Computed values

Eu2Si5N8 (Pmn21, orthorhombic) / r2SCAN (remark: has imaginary modes; without LO-TO splitting) / maximum zone-center phonon frequency (no LO-TO splitting): 1143 1/cm
wurtzite BeO, vacancy-hydrogen pair (V_O–H_i) / HSE06 (remark: some electrons of v_O(-4) may be the host's own; v_O(-4) has rearranged away from the named sites; v_O(-4) may not be converged; the host may rearrange around v_O(-4)) / binding energy Eb (EF at the CBM, positive if bound): -0.73 eV
CaS3O10 (P21/c, monoclinic), p-type conduction / r2SCAN with spin–orbit coupling (remark: The holes are so heavy that they may hop rather than move in bands, which the calculation assumes) / Seebeck coefficient at 300 K and a carrier concentration of 1e+18 cm⁻³: 714 μV K⁻¹ / Seebeck coefficient at 300 K and a carrier concentration of 1e+19 cm⁻³: 515 μV K⁻¹ / Seebeck coefficient at 300 K and a carrier concentration of 1e+20 cm⁻³: 316 μV K⁻¹ / Seebeck coefficient at 300 K and a carrier concentration of 1e+21 cm⁻³: 117 μV K⁻¹
AlLiTe2 (I-42d, tetragonal) / DD-r2SCANH with spin-orbit coupling / smallest vertical gap relative to the band gap Eg, both from DD-r2SCANH: 0.00 eV
Dy3NiGaS7 (P63) / HSE06 (remark: 4f levels left out) / calculated smallest direct band-gap energy Eg,dir: 2.97 eV
MnCr3Hf2 (C2/m, monoclinic) / r2SCAN / bare plasma frequency ωpl: 2.84 eV / r.m.s. Fermi speed: 2.68 ×10⁵ m/s / interconnect figure of merit ρλ: 17.3 ×10⁻¹⁶ Ω m² / smallest principal plasma frequency: 2.36 eV / maximum Drude plasma frequency: 3.21 eV / resistivity × MFP along the best axis: 14.2 ×10⁻¹⁶ Ω m²
Rh2PdZn3 (P4/mmm), at 4 GPa / r2SCAN+D3(BJ)-ATM / volume per atom: 13 Å^3/atom
La5Pd2Au2 (Cmce) / r2SCAN / mean Bader basin volume V_Bader of La: 24.4 Å³ / mean Bader basin volume V_Bader of Pd: 29.4 Å³ / mean Bader basin volume V_Bader of Au: 35.5 Å³
Heusler GaZrNi2 / r2SCAN (remark: without LO-TO splitting) / maximum zone-center phonon frequency (no LO-TO splitting): 226 1/cm
AlGa2Cu8 (C2/m, monoclinic) / r2SCAN / Al quadrupolar coupling constant CQ (absolute value): 0.841 MHz / highest Al NQR frequency: 0.227 MHz
Cs2Au2SnS4 (Fddd), electrons / HSE06 with spin–orbit coupling / Seebeck coefficient at 300 K and a carrier concentration of 1e+18 cm⁻³: -374 μV K⁻¹ / Seebeck coefficient at 300 K and a carrier concentration of 1e+19 cm⁻³: -187 μV K⁻¹ / Seebeck coefficient at 300 K and a carrier concentration of 1e+20 cm⁻³: -58 μV K⁻¹ / Seebeck coefficient at 300 K and a carrier concentration of 1e+21 cm⁻³: -37 μV K⁻¹
D022 Al3V (I4/mmm, tetragonal) / r2SCAN / mean phonon frequency: 285 1/cm / TD derived from the average phonon frequency: 547 K / widest phononic band gap: 0 1/cm / vibrational zero-point energy: 53.0 meV per atom / cv at 298 K: 0.643 J/(g K)
NiRuVHf (P4mm, tetragonal) / MS-B86bl / density of electronic states g(E) within roughly 0.4 eV on either side of the Fermi level: 0.978 states/eV per atom
ScGe (Cmcm), (010) surface, ending in Sc over Ge / r2SCAN / half the trace of the surface stress tensor (tensile positive): 0.8 N/m
amorphous Se-Sb-Te-Ge (11 at.% Sb, 10 at.% Te and 6 at.% Ge, balance Se) / r2SCAN with HSE06's shift (remark: a learned potential made the glass) / n(1550 nm): 3.070
CrTlP2O7 (P21/c, monoclinic) / r2SCAN+U / elastic constant C44: 33.4 GPa / elastic constant C55: 40.4 GPa / elastic constant C66: 75.7 GPa / elastic constant C15: 0.7 GPa / elastic constant C25: 6.4 GPa / elastic constant C35: 0.8 GPa
amorphous Al49Y42Si9 oxide / HSE06 (remark: a learned potential made the glass) / calculated band gap (tail states included): 5.298 eV
Mg3K2CsH9 (R-3m, rhombohedral) / r2SCAN / E_f: -0.3 eV per atom
Be2Ge2AsP3 (C2, monoclinic), (1 0 0) facet, a half layer of P termination above BeGe / r2SCAN / specific surface energy: 1.2 J/m²
La2P4O13 (C2/c) / r2SCAN / hole effective mass along the b axis: 1.8 m_0 / hole eff. mass (c direction): 3.6 m_0
CrPd2O6 (P-1, triclinic) / r2SCAN+rVV10 / magnetic moment per atom: 0.2 μB per atom
CrVMoWC2 (P4mm, tetragonal), at the lattice parameters of NbMoVCrC2 / HSE06 (remark: without LO-TO splitting) / maximum zone-center phonon frequency (no LO-TO splitting): 698 1/cm
SnCdBrCl3 (Cmcm, orthorhombic) / r2SCAN+rVV10 shifted to the HSE06 gap / RI at 589 nm (along a): 2.16 / real part of the refractive index for E ∥ b at 589 nm: 2.11 / refractive index nc at 589 nm: 2.28
Ag4Cu8O15F (P1) / mBEEF / density of electronic states g(E) within roughly 0.4 eV on either side of the Fermi level: 0.406 states/eV per atom
Ag2GeS3 (P21/c, monoclinic) / r2SCAN / calculated bandgap energy: 1.3 eV; vs measured: Ag2GeS3 (Cmc21): band gap = 1.98 eV (optical absorption edge)
Zn2OSe (I-42d, tetragonal) / an optimally tuned hybrid with spin-orbit coupling / calculated bandgap energy: 2.4 eV
Sn3Sc4O12 (P-1, triclinic) / HSE06 / E_f: -2.7 eV per atom
GaCuBe2Se4 (I-42m, tetragonal) / HSE06 / E_f: -0.8 eV per atom
NiAs-type CoSe (P63/mmc, hexagonal) / r2SCAN / magnetic moment per atom: 0.7 μB per atom
CoTa3B7 (Cmcm, orthorhombic) / r2SCAN / interband contribution to ε2 at 0.5 eV: 82 / interband contribution to ε2 at 0.75 eV: 61 / interband contribution to ε2 at 1 eV: 44 / interband contribution to ε2 at 1.25 eV: 39 / interband contribution to ε2 at 1.5 eV: 34 / interband contribution to ε2 at 2 eV: 27
marcasite-type FeSe2 (Pnnm, orthorhombic) / r2SCAN with spin–orbit coupling (remark: The undoped crystal's own electrons and holes change the coefficient by 10 μV/K or more up to 10¹⁸ per cm³ at 600 K and up to 10¹⁹ at 900 K, and the second set's often at heavier doping and lower temperature too. Those values hang on the gap, and on giving electrons and holes the same relaxation time. r2SCAN usually makes a gap too narrow) / Seebeck coefficient S (undoped, DOS scattering, 600 K): 429 μV K⁻¹ / Seebeck coefficient S (undoped, DOS scattering, 900 K): 207 μV K⁻¹
NpBa2CsI8 (P2/m, monoclinic) / r2SCAN+U / spin splitting between the valence band edges: 0.22 eV / conduction band edge splitting ΔEc between spin channels: 0.81 eV